First-principles data

Cd1 Zn1 (space group P-6m2, No. 187); r2SCAN; calculated band gap 0.00 eV
Al1 Cs1 Te2 (space group C2/c, No. 15); r2SCAN+rVV10; calculated band gap 2.38 eV
Ir10 Ta1 V1 (space group Imm2, No. 44), biaxially strained by +1.2% in the (001) plane; r2SCAN; calculated band gap 0.00 eV
Ga2SeS (space group Pmn21); HSE06+D3; calculated band gap 2.24 eV
In4 Mg2 S5 Se3 (space group P3m1, No. 156); DD-r2SCANH with spin-orbit coupling; calculated band gap 1.48 eV
Zr3In2N2 (space group P63/mmc); r2SCAN; calculated band gap 0.00 eV
As1 Nb1 (space group I4_1md, No. 109), lattice parameters set to NbP values; PBEsol; calculated band gap 0.00 eV [lab value: unstrained As1 Nb1 (I41md): band gap 0 eV (metallic, no gap)]
Hg1 K1 O8 S2 (space group P-3, No. 147); HSE06; calculated band gap 0.00 eV
half-Heusler HfRhAs; r2SCAN; calculated band gap 0.70 eV
Hg3 S3 Se1 Zn1 (space group P3m1, No. 156); M06-SX; calculated band gap 0.62 eV
Ni1 Rb2 Sb2 (space group Cmcm, No. 63); HSE06; calculated band gap 1.21 eV
chalcopyrite CdSnAs2 (space group I-42d), on the r2SCAN+rVV10 structure; LAK; calculated band gap 0.35 eV [lab value: band gap 0.26 eV (chalcopyrite, 0 K)]
As2 Cs1 K2 Rb3 (space group P3m1, No. 156), under uniaxial strain of -1% in the [0001] direction; LAK; calculated band gap 0.41 eV
Cd2 F9 Mn1 Tl3 (space group P-3m1, No. 164); HSE06; calculated band gap 3.51 eV
YIr2GaSi (space group P4/nmm), (100) surface, 4.1 Å film; HSE12s; calculated band gap 0.00 eV
N1 O1 P1 (space group Cc, No. 9), biaxially strained by +3% in the (001) plane; HSE12s; calculated band gap 6.84 eV
Cr1 H6 Li3 (space group C2/m, No. 12); HSEsol; calculated band gap 3.69 eV
C14H9ClN2O2 (space group P2_1, No. 4); HSE06; calculated band gap 3.82 eV
Ag1 F6 Pd1 Rh1 (space group P4_2nm, No. 102); HSE06; calculated band gap 1.99 eV
SrPtGe (space group P213); r2SCAN; calculated band gap 0.00 eV
Ruddlesden–Popper Sr3Ti2O7 (space group I4/mmm); HSE06; calculated band gap 3.47 eV [lab value: band gap 3.22 eV (powder, photoelectrochemical photocurrent spectrum)]
suredaite (PbSnS3); HSE06; calculated band gap 1.49 eV [lab value: band gap 1.05 eV (orthorhombic)]
Cu2HgGeS4 (space group Ama2); PBEsol; calculated band gap 0.00 eV [lab value: Cu2HgGeS4 (high-temperature orthorhombic, Pmn21): band gap 1.6 eV]
NiS2O6 (space group R3); r2SCAN+U+rVV10; calculated band gap 3.69 eV